According to r2SCAN, Sn4NiBa3 in Pmmn has a mean interband ε2 from 800 to 2500 nm of 20.

At the r2SCAN level, HfCu2BaS4 in I222 (+1.2% [100] uniaxial strain) shows a static permittivity of 13.8.

At the r2SCAN level, MgHf3Ru2 in P4/mmm shows a field gradient Vzz (Mg) of 1.72 ×10²¹ V/m², a field gradient's asymmetry (Mg) of 0.00, a quadrupole coupling size (Mg) of 8.26 MHz, a highest NQR line (Mg) of 2.48 MHz, a field gradient Vzz (Ru) of -2.78 ×10²¹ V/m² and a field gradient's asymmetry (Ru) of 0.00.

At the r2SCAN level, an Al2Ir2Ca(101) slab in I4/mmm shows a work function of 3.05 eV.

At the r2SCAN+rVV10 level, Pnma NiGe(101) on Fm-3m Mg2Si(111) shows a shortest distance across of 2.38 Å and an interface dipole of 1.88 eV.

According to EAM (force field), Pd2W in Immm (+1% (001) biaxial strain) (remark: without LO-TO splitting) has a top optical phonon of 170 cm-1.

At the r2SCAN+U level, Mn3Rb2O4 in C2/c shows a bulk over shear modulus of 2.06, a longitudinal sound speed of 4.36 km/s, a transverse sound speed of 2.36 km/s, a mean sound speed of 2.64 km/s, a Debye temperature of 308 K and a minimum lattice thermal conductivity of 0.78 W/(m K).

At the r2SCAN+rVV10 level, TlCsGeI4 in I4mm shows a mean Bader basin volume (Cs) of 40.5 Å³, a mean Bader basin volume (Tl) of 37.2 Å³, a mean Bader basin volume (Ge) of 18.6 Å³ and a mean Bader basin volume (I) of 49.9 Å³.

According to G0W0 with spin-orbit coupling, Hg2Ba2NaCsTe2Se2F2 in C2/m has a computed band gap of 2.56 eV.

At the r2SCAN+U shifted to the HSE06 gap level, V3TlCs2F12 in P-1 shows a refractive index at long wavelengths of 1.58, an electronic permittivity of 2.48, a refractive index at 589 nm of 1.60, a birefringence at long wavelengths of 0.048, a birefringence at 589 nm of 0.046 and a Abbe number of 31.

According to r2SCAN+rVV10, FeTb7I12 in R-3 has a shear modulus of 14.4 GPa, a Young's modulus of 35.4 GPa, a Poisson ratio of 0.23, a density of 6.14 g/cm³, a hydrostatic bulk modulus of 21.8 GPa and a universal anisotropy index of 0.17.

At the r2SCAN level, PtRh5Sc6 in Cmmm shows a mean Bader basin volume (Sc) of 10.1 Å³, a mean Bader basin volume (Rh) of 23.0 Å³ and a mean Bader basin volume (Pt) of 25.3 Å³.

At the mBEEF level, VHfO4 in C2/m (+0.8% (001) biaxial strain) shows a largest spin moment on one atom of 1.071 μB.

At the r2SCAN level, a Co4Mn3Si(101) slab in I4/mmm (terminated by Mn over Co, Mn, Co and Mn) shows a work function of 4.05 eV.

At the r2SCAN+rVV10 level, SnK4Cl6 in R-3c shows a computed band gap of 3.94 eV.

According to PBEsol, AgNi3Al4 in P-4m2 (-0.8% [001] uniaxial strain) has a computed band gap of 0.00 eV.

At the r2SCAN level, a La monovacancy next to a substitutional Zr impurity at the La site in hexagonal La2O3 in P-3m1 (remark: the host may rearrange around Zr_La–v_La(+1); the host may rearrange around Zr_La–v_La(0)) shows a transition level above valence band (+1/0) of 0.11 eV.

At the HSE06 level, SnB2Se4 in I422 shows a computed smallest direct gap of 2.662 eV.

According to WC, In3AgPt2Y3 in P-62m has a density of states within about 0.2 eV of the Fermi level of 0.537 states/eV per atom.

At the r2SCAN level, SrHfO3 in R-3 (at 300 K) shows a cubic forces at classical thermal displacements percent of harmonic of 14, a four phonon percent of heat carrying phonons scattering of 4 and a tunnelling percent of conductivity of 3.

At the r2SCAN level, tin-119 Mössbauer spectra of Sn2FeY6 in P-62m shows an isomer shift against CaSnO3 or SnO2 (Sn) of 1.74 mm/s, a quadrupole splitting (Sn) of -0.19 mm/s and a field gradient's asymmetry (Sn) of 0.00.

At the r2SCAN+D3(BJ) level, ZrSe3 in P2_1/m (biaxially strained by +3% in the (001) plane, cell otherwise fixed) shows an energy relative to the unstrained cell of 16.68 meV/atom and a mean in-plane stress, positive in tension of 3.474 GPa.

According to r2SCAN+D4, Zn2SSe in I-42d has a computed band gap of 2.29 eV.

As measured, NbN (Fm-3m) has a bulk modulus of 348 GPa. According to HSE06, NbN in Fm-3m has a bulk modulus of 347 GPa.